{"formula": "YRh (Pm-3m, Z = 1)", "source": "experimental", "conventional cell volume [Å³]": 39.62}
{"formula": "BaNi9P5 (P63/mmc, 30 atoms per cell, single crystal, single-crystal X-ray diffraction)", "source": "experimental", "conventional cell volume [Å³]": 401.5}
{"formula": "Y2Fe14B (P42/mnm, Z = 4, diffraction)", "source": "experimental", "conventional cell volume [Å³]": 920.8}
{"formula": "EuSe (Fm-3m, 8 atoms per cell)", "source": "experimental", "conventional cell volume [Å³]": 237.8}
{"formula": "PtB (anti-NiAs type, P63/mmc, 4 atoms per cell, 298 K)", "source": "experimental", "conventional cell volume [Å³]": 39.63}
{"formula": "KC4SO3F9 (P-1, 36 atoms per cell, 173 K, diffraction)", "source": "experimental", "conventional cell volume [Å³]": 473}
{"formula": "C15H18BrNO2 (P-1, Z = 2, 153 K, diffraction)", "source": "experimental", "conventional cell volume [Å³]": 704.6}
{"formula": "CsNbN2 (Fd-3m, Z = 8, single crystal, single-crystal X-ray diffraction)", "source": "experimental", "conventional cell volume [Å³]": 667.6}
{"formula": "Ti2Pd3 (Cmcm, Z = 4, diffraction)", "source": "experimental", "conventional cell volume [Å³]": 306.5}
{"formula": "Cd(OH)Cl (E0_3 type, P63mc, Z = 2)", "source": "experimental", "conventional cell volume [Å³]": 120}
{"formula": "Sr2FeCuPb2O6 (Pnc2, 24 atoms per cell, diffraction)", "source": "experimental", "conventional cell volume [Å³]": 368.3}
{"formula": "Li2GePbS4 (I-42m, Z = 2)", "source": "experimental", "conventional cell volume [Å³]": 330.1}
{"formula": "Eu(OH)3 (hexagonal, P63/m, 14 atoms per cell)", "source": "experimental", "conventional cell volume [Å³]": 125.6}
{"formula": "TmH9C4N2O8 (Pca21, 96 atoms per cell, 290 K, diffraction)", "source": "experimental", "conventional cell volume [Å³]": 900.5}
{"formula": "C6H9CdCl2N3S (P-1, Z = 2, 150 K, diffraction)", "source": "experimental", "conventional cell volume [Å³]": 535.5}
{"formula": "PuP (rocksalt, Fm-3m, 8 atoms per cell, in equilibrium with plutonium)", "source": "experimental", "conventional cell volume [Å³]": 181}
{"formula": "ScAlGe (Cmcm, 12 atoms per cell, cell quoted from ICSD entry 608009)", "source": "experimental", "conventional cell volume [Å³]": 215.6}
{"formula": "Ba5Fe4S11 (Pmn21, Z = 2, diffraction)", "source": "experimental", "conventional cell volume [Å³]": 1033}
{"formula": "PtSe2 (CdI2 type, P-3m1, Z = 1, 1219 K)", "source": "experimental", "conventional cell volume [Å³]": 62.54}
{"formula": "AgNiO2 (P63/mmc, 8 atoms per cell, 300 K, neutron powder diffraction)", "source": "experimental", "conventional cell volume [Å³]": 91.65}
{"formula": "Cs2Hg3S4 (Ibam, 36 atoms per cell, 293 K, diffraction)", "source": "experimental", "conventional cell volume [Å³]": 1051}
{"formula": "Ca4Al6O13 (I-43m, Z = 2, X-ray diffraction)", "source": "experimental", "conventional cell volume [Å³]": 695.5}
{"formula": "BH2C3O2 (Pbca, 64 atoms per cell, 150 K, diffraction)", "source": "experimental", "conventional cell volume [Å³]": 671.3}
{"formula": "CuH (wurtzite, P63mc, Z = 2)", "source": "experimental", "conventional cell volume [Å³]": 33.44}
{"formula": "C5H4I2N2 (P-1, Z = 2, 100 K, diffraction)", "source": "experimental", "conventional cell volume [Å³]": 409}
{"formula": "PbI2 (2H, P-3m1, Z = 1)", "source": "experimental", "conventional cell volume [Å³]": 125.7}
{"formula": "C3H (Cmc21, Z = 32, 156 K, diffraction)", "source": "experimental", "conventional cell volume [Å³]": 1642}
{"formula": "LaGa3Pd2 (P6/mmm, 6 atoms per cell, diffraction)", "source": "experimental", "conventional cell volume [Å³]": 109.8}
{"formula": "HoGa3 (Pm-3m, Z = 1, diffraction)", "source": "experimental", "conventional cell volume [Å³]": 75.47}
{"formula": "N2H10MnC10Cl4 (C2/c, 108 atoms per cell, 173 K, diffraction)", "source": "experimental", "conventional cell volume [Å³]": 1233}
{"formula": "YbC2 (I4/mmm, 6 atoms per cell, diffraction)", "source": "experimental", "conventional cell volume [Å³]": 80.81}
{"formula": "CuCr2O4 (I41/amd, Z = 4, powder XRD)", "source": "experimental", "conventional cell volume [Å³]": 283.7}